Calculated properties

According to r2SCAN+U, CoO4Rh2 in Fd-3m, No. 227 has an elastic shear modulus of 61.4 GPa, a Young's modulus E of 167 GPa, a transverse contraction ratio of 0.36, a D_calc of 7.04 g/cm³, a bulk modulus (K) of 201 GPa and an A^U of 0.08.
According to DFT-PBEsol, Pb4Se4SnTe in R3m, No. 160 (remark: doubtful: the gap is so narrow that the bands may be crossed or inverted) has a calculated band gap of 0.1 eV. As measured, Pb4Se4SnTe (alloy, Fm-3m) has a band gap of 0.14 eV (300 K, handbook value).
At the PBEsol with spin–orbit coupling level, Ir7Sc4Si6 in Im-3m, No. 229 shows a resistivity temperature coefficient α at 300 K of 0.38 % per K, an electrical resistivity at 77 K of 8.1 uOhm cm, a ρ_wire (8 nm, 300 K, best of three axes) of 82 uOhm cm, an electronic mean free path λ at T = 300 K weighted by contribution to the current of 4.1 nm, a Drude scattering time τ at 300 K of 13 fs and a Wiedemann–Franz electronic thermal conductivity at 300 K of 12 W m⁻¹ K⁻¹.
At the hybrid DFT (HSE06) level, Li on Ca's site in CaSnO3 in Pnma shows a (0/-) thermodynamic transition level above the valence band edge of 0.81 eV and a (0/-) thermodynamic transition level below the conduction band edge of 3.37 eV.